| compound | cell volume [Å³], measured |
|---|---|
| CuAsPbS3 (Pmn21, 24 atoms per cell, diffraction) | 538.7 |
| C5H2BrN2S2 (P21/c, 48 atoms per cell, 296 K, diffraction) | 739.8 |